cubic GaV4S8 by PET-OMat, Reuss's bound at 300 K, on a structure that the potential relaxed and DFT didn't => K0 61 GPa [experimental value: bulk modulus = 116.3 GPa (single crystal, 295 K, single-crystal synchrotron X-ray diffraction in a diamond anvil cell)]
V3MnRu2 (P4/mmm) by DFT-r2SCAN => volume dependence of the magnetic moment, ∂ln m/∂ln V 3.72, K 169 GPa